Computed values

Within HSE06, ordered Cd$_{0.25}$Zn$_{0.75}$Se (No. 6) (on the lattice of MgZn3Se4) is found to have a calculated band gap of 2.17 eV. Measurements on Cd0.25Zn0.75Se (alloy, F-43m) find a band gap of 2.46 eV (film, 15 K, photoluminescence).
the La$_2$RuCo$_3$(10-10) surface (No. 194) (8.9 Å film) was studied in HSE06, where its calculated band gap equals 0.00 eV.
Within r²SCAN, Ti$_6$N (No. 162) is found to have a calculated band gap of 0.00 eV.
Within evGW0@r²SCAN, Ca2HfTiO6 (P4/mbm) is found to have a calculated band gap of 4.56 eV.
Within DD-r²SCANH with spin-orbit coupling, In$_3$AsS$_6$ (No. 2) is found to have a calculated band gap of 1.55 eV.
Within HSE06, Fr2LiSbCl6 (Fm-3m, #225) is found to have a calculated band gap of 3.75 eV.
Fe$_5$CoPd$_2$Ni$_2$ (No. 123) (-2% biaxial strain in the (001) plane) was studied in HSE06 (remark: doubtful: the cell isn't fully relaxed), where its calculated band gap equals 0.00 eV.
CdI2-type VTe$_2$ (+1.5% biaxial strain in the (0001) plane) was studied in MS0, where its calculated band gap equals 0.00 eV.
La$_3$N$_2$Cl$_3$ (No. 63) was studied in HSE06, where its calculated band gap equals 2.25 eV.
NH$_3$OF$_4$ (No. 1) was studied in HSE06, where its calculated band gap equals 5.19 eV.
Rb$_6$PuO$_6$ (No. 148) was studied in HSE06, where its calculated band gap equals 2.63 eV.
Na4UTe5 (I4/m, #87) was studied in HSE06, where its calculated band gap equals 0.11 eV.
A two-dimensional crystal of TiTe$_5$ (No. 63) (1 layer) was studied in r²SCAN+D3(BJ), where its calculated band gap equals 0.00 eV.
Within HSE06, Ca3SiO4Cl2 (P21/c) is found to have a calculated band gap of 6.08 eV.
Within DD-r²SCANH with spin-orbit coupling, BaGa2SiS6 (P1) is found to have a calculated band gap of 4.49 eV. When BaGa2SiS6 (trigonal, R3) is measured, the band gap is 3.75 eV.
Within HISS, BaSr$_4$Zn (No. 123) is found to have a calculated band gap of 0.00 eV.
CeAu2Mg (Fm-3m, #225) was studied in PBEsol+SOC, where its calculated band gap equals 0.00 eV.
Within HSE06, Ru2NiSi (P4/mmm) is found to have a calculated band gap of 0.00 eV.
Pm$_{15}$YSe$_8$O$_{48}$ (No. 1) was studied in HSE06 (remark: 4f levels left out), where its calculated band gap equals 4.83 eV.
Within sX-LDA, AgGaS$_2$ (No. 43) is found to have a calculated band gap of 2.06 eV. Experimentally, AgGaS2 (chalcopyrite, I-42d) has a band gap of 2.55 eV.
RbYb(SO$_4$)$_2$ (No. 13) was studied in HSE06, where its calculated band gap equals 4.33 eV.
Within HSE06, a random alloy of AlSb0.964N0.036 (F-43m) is found to have a calculated band gap of 1.20 eV.
Zr$_2$NiS$_4$ (No. 8) (-4.5% uniaxial strain along [010]) was studied in HSE06, where its calculated band gap equals 0.42 eV.
Within HSE06, Fr2RbFeF6 (Fm-3m) is found to have a calculated band gap of 5.27 eV.
CaSiAsP (No. 24) was studied in r²SCAN, where its calculated band gap equals 1.46 eV.
Within HSE06, CaF2-type FeSi$_2$ (+3.6% biaxial strain in the (001) plane) is found to have a calculated band gap of 0.00 eV. Experiment gives unstrained FeSi2 (β, Cmce) a band gap of 0.85 eV (direct).
Within HSE06, the ordered LaHf$_{0.5}$Zr$_{0.5}$Pt(001) surface (No. 72) (4.7 Å film) is found to have a calculated band gap of 0.00 eV.
CsSnS3 (P-1) was studied in HSE06, where its calculated band gap equals 2.91 eV. Experiment gives CsSnS3 (P-1) a band gap of 2.44 eV (triclinic).
Within r²SCAN, CaAl$_2$SnO$_6$ (No. 146) is found to have a calculated band gap of 3.31 eV.
hcp Fe (No. 194) was studied in WC, where its calculated band gap equals 0.00 eV. Measurements on Fe (Im-3m) find a band gap of 0 eV (a metal, no gap).
Within PBEsol, Pt$_2$SnPb (No. 187) is found to have a calculated band gap of 0.00 eV.
Fe2Ir4Ni3 (C2/m) was studied in PBEsol+DMFT (remark: not the ground state), where its calculated band gap equals 0.00 eV.